Computed values

| compound | space group | system | functional | remark | result | experiment |
|---|---|---|---|---|---|---|
| Li4UO5 | I4/m | (001)-oriented surface, outermost layer Li4UO5, subsurface Li4UO5 | r2SCAN | - | surface energy 0.66 J/m2 | - |
| rock-salt indium mononitride | Fm-3m | biaxially strained by -0.8% in the (110) plane | GFN1-xTB (tight binding) | without LO-TO splitting | highest zone-center phonon 274 cm-1 | InN (F-43m): highest zone-centre phonon 457 cm⁻¹ (film, Raman scattering) |
| MgIrZn | Imma | - | r2SCAN | - | shear modulus 60.7 GPa; Young's modulus 159 GPa; Poisson ratio 0.31; density 9.96 g/cm³; hydrostatic bulk modulus 138 GPa | - |
| 2H-tungsten(IV) selenide | - | rhodium dopant on a tungsten site | HSE06 | - | transition level above valence band (+1/0) 0.55 eV; transition level below conduction band (+1/0) 0.97 eV; transition level above valence band (0/-1) 0.81 eV; transition level below conduction band (0/-1) 0.71 eV | - |